DFT results

GGA-PBEsol run on YHg2 [P-62m] finished: bulk modulus B = 80 GPa
r2SCAN with HSE06 band edges run on Na4CdU3N8 [R-3m], point defect Ni(U) finished: transition level ε(+/3+) measured from the VBM = 0.36 eV, transition level ε(+/3+) measured down from the CBM = 1.91 eV
r²SCAN run on CaPd2P2 [P4/mmm] finished: minimum P–P interatomic distance = 2.20 Å, nearest-neighbour Pd–P distance = 2.49 Å, nearest-neighbour Ca–P distance = 3.10 Å
GGA-PBEsol run on Ba3Au2Zn2P4 [P-3m1], at 8 GPa finished: density of states within about 0.4 eV of the Fermi energy = 0.196 states/eV per atom
r2SCAN+rVV10 run on SnAs4Te7 [P-3m1] finished: electron effective mass = 0.19 mₑ
HSE06 + spin-orbit coupling run on ZrSe2 [P63mc] finished: electrical conductivity per relaxation time σ/τ of the undoped material at 600 K = 0.0020 ×10¹⁸ per Ω m s, electrical conductivity per relaxation time σ/τ of the undoped material at 900 K = 0.070 ×10¹⁸ per Ω m s
r2SCAN+rVV10 run on amorphous Zr0.36Hf0.35Al0.29Ox (remark: a learned potential made the glass; this method failed its lab check; its conductivities tend to be low) finished: κAF at 600 K = 1.12 W/m-K
r2SCAN+rVV10 run on GaAl2SnSe6 [C2/c] finished: energy above the hull (EAH) = 105 meV atom⁻¹, cohesive energy = 3.70 eV atom⁻¹, density = 4.36 g/cm3, DFT+SOC formation energy = -0.682 eV atom⁻¹
r²SCAN run on V5Se4 [C2/m], dilute Si solute (remark: it replaces Se; with a chemical potential of -2.12 eV for the replaced atom) finished: ΔH_sol (elemental solute reference) = 0.16 eV
r²SCAN run on Sr2ZnSbO6 [I4/m] finished: volume = 12.7 Å³/atom
r²SCAN run on CaZn2 [Imma] finished: electric field gradient (EFG) Vzz at calcium nuclei = 1.06 ×10²¹ V/m², asymmetry parameter of the electric field gradient at Ca = 0.39, magnitude of the Ca quadrupole coupling constant = 1.04 MHz, highest Ca NQR frequency = 0.220 MHz, electric field gradient (EFG) Vzz at zinc nuclei = 2.38 ×10²¹ V/m², asymmetry parameter of the electric field gradient at Zn = 0.90
r²SCAN run on CsMgGaF6 [Imma] finished: energy above the hull (EAH) = 0.0 meV atom⁻¹, cohesive energy = 4.50 eV atom⁻¹, density = 4.21 g/cm3
r2SCAN+rVV10 run on Rb3ScPu2S6 [C2/m] finished: calculated bandgap = 0.88 eV
r²SCAN run on Pd12PtCu6 [R-3] finished: mean net atomic charge of Pd from Bader analysis = -0.11 e, mean net atomic charge of Pt from Bader analysis = -0.24 e, mean net atomic charge of Cu from Bader analysis = 0.26 e
r²SCAN run on NaCd6F12 [R-3] finished: enthalpy of formation = -2.43 eV atom⁻¹
WC run on CuNiO2 [Pmmm], periodic 1/1 multilayer finished: volume = 10.1 Å³/atom
r2SCAN+rVV10 run on Cd4MnTe5 [I-4m2] finished: enthalpy of formation = -0.52 eV atom⁻¹
r²SCAN run on K2Ca2BiAs [P4mm], +0.75% (001) biaxial strain finished: minimum optical phonon frequency ω_min at the Γ point (imaginary modes negative) = 42.29 cm-1, direction-averaged optical dielectric constant = 5.747, static refractive index n(0) averaged over directions = 2.397
r2SCAN + spin-orbit coupling run on half-Heusler TiPtGe (remark: The undoped crystal's own electrons and holes change the coefficient by 10 μV/K or more up to 10¹⁹ per cm³ at 900 K, and the second set's often at heavier doping and lower temperature too. Those values hang on the gap, and on giving electrons and holes the same relaxation time) finished: intrinsic carrier conc. (T = 600 K) = 1.8e+16 cm^-3, intrinsic carrier conc. (T = 900 K) = 9.5e+17 cm^-3
r2SCAN+rVV10 with HSE06 band edges run on I41/amd ZrSiO4(100) on Pnma Ca2GeO4(101) finished: barrier height for holes going from ZrSiO4 to Ca2GeO4 = -0.165 eV, barrier height for electrons going from Ca2GeO4 to ZrSiO4 = 0.872 eV
HSE run on (210) rock-salt NaBr surface [Fm-3m], NaBr-terminated, with NaBr beneath, from the bulk band edges finished: surface electron affinity = 1.59 eV [measured: NaBr (Fm-3m): surface electron affinity = 0.4 eV (experimental parameter quoted from the review by Poole et al.)]
r2SCAN+rVV10 with HSE06 band edges run on PdCu3(111)/cubic C(111) interface (remark: this method failed a lab check: a barrier's change between two metals on one substrate) finished: n-type SBH = 4.48 eV, p-type SBH = 0.829 eV
r2SCAN + spin-orbit coupling run on KScF4 [C2/m], n-type conduction finished: S at carrier concentration 1e+18 cm⁻³ and T = 900 K = -735 uV/K, S at carrier concentration 1e+19 cm⁻³ and T = 900 K = -536 uV/K, S at carrier concentration 1e+20 cm⁻³ and T = 900 K = -338 uV/K, S at carrier concentration 1e+21 cm⁻³ and T = 900 K = -142 uV/K
r2SCAN with HSE06 band edges run on Cd2GeP4 [Pnma], point defect C(P), Wyckoff position 8d at (0.04, 0.52, 0.67), chemical potential limit that minimizes the defect formation energy finished: defect formation energy E^f for a mid-gap Fermi level = 2.08 eV
r²SCAN run on CaRu2Zn2B [P4/mmm] finished: enthalpy of formation = -0.27 eV atom⁻¹
HSE run on La2MgS4 [I-42d] finished: calculated direct gap Eg^dir = 3.00 eV, calculated band gap with SOC = 2.93 eV
r2SCAN+rVV10 run on Ba2ThUS6 [P21/c] finished: volume = 28.9 Å³/atom
HLE16 run on Al2Si2S3O3 [P1] finished: calculated bandgap = 3.28 eV
r²SCAN run on Sc2AlF9 [P-3m1] finished: electric field gradient (EFG) Vzz at scandium nuclei = -0.32 ×10²¹ V/m², asymmetry parameter of the electric field gradient at Sc = 0.00, magnitude of the Sc quadrupole coupling constant = 1.72 MHz, highest Sc NQR frequency = 0.369 MHz, electric field gradient (EFG) Vzz at aluminum nuclei = 0.122 ×10²¹ V/m², asymmetry parameter of the electric field gradient at Al = 0.00
r²SCAN run on CuW0.75Mo0.25O4 [P-1], random alloy finished: mixing enthalpy = 0.3 meV atom⁻¹, interaction parameter Ω = 0.010 eV per shared site, net spin moment ms = 0.00 μB/atom, density = 7.20 g/cm3, departure of the cell volume from Vegard's law (positive if larger) = -0.1 %
HSE12s run on ZrAuGe2 [P4/nmm] finished: minimum optical phonon frequency ω_min at the Γ point (imaginary modes negative) = 23.53 cm-1
r²SCAN run on TiNiSi-type HoPdAl finished: reflectance at 450 nm = 55 %, reflectance at 550 nm = 59 %, reflectance at 633 nm = 59 %, reflectance at 650 nm = 60 %